First-principles data

| crystal | symmetry | system | experiment | functional | remark | result |
|---|---|---|---|---|---|---|
| YNiGe | P63/mmc | - | - | HSE06 | - | lowest optical phonon at the zone centre (negative if imaginary) 32.85 cm⁻¹ |
| Cu3Ag | No. 25 | - | - | EAM (force field) | without LO-TO splitting | highest zone-center phonon frequency 229 cm⁻¹ |
| Na2PdS2 | No. 36 | - | - | PBEsol | - | volume 19.7 Å³ per atom |
| anatase-type ZrO2 | - | (110) in-plane biaxial strain of +1.2% | unstrained ZrO2 (monoclinic, P21/c): highest zone-centre phonon 753 cm⁻¹ (powder, Raman spectroscopy) | r2SCAN | without LO-TO splitting | highest zone-center phonon frequency 623 cm⁻¹ |
| CrZrTaO6 | P42nm | - | - | r2SCAN+U | - | quadrupole coupling size (Zr) 30.0 MHz; highest NQR line (Zr) 8.85 MHz; field gradient Vzz (Ta) -15.6 ×10²¹ V/m²; field gradient's asymmetry (Ta) 0.63; quadrupole coupling size (Ta) 1196 MHz; highest NQR line (Ta) 246 MHz |
| Eu2Zn2P3 | No. 12 | - | - | r2SCAN | - | elastic constant (C46) -3.4 GPa |
| Li3SrCuTe3 | No. 160 | - | - | r2SCAN+rVV10 | - | volume 24.9 Å³ per atom |
| NaZnZr2F11 | No. 12 | CB electrons | - | r2SCAN+SOC | The electrons are so heavy that they may hop rather than move in bands, which the calculation assumes | highest power factor over relaxation time (300 K) 17 ×10¹⁰ W/(m K² s); highest power factor over relaxation time (600 K) 16 ×10¹⁰ W/(m K² s); highest power factor over relaxation time (900 K) 13 ×10¹⁰ W/(m K² s) |